Crystal & Space group & System & lab value & Method & Volume [Å^3/atom] \\
\hline
ordered Y₃Ru₂Zn₀.₅Cd₀.₅ & #123 & 1 + 1 superlattice & - & r2SCAN & 21.2 \\
delta-tantalum(III) nitride & #225 & - & TaN (P6/mmm): volume = 11.28 Å³/atom (diffraction) & r2SCAN+D3 & 10.5 \\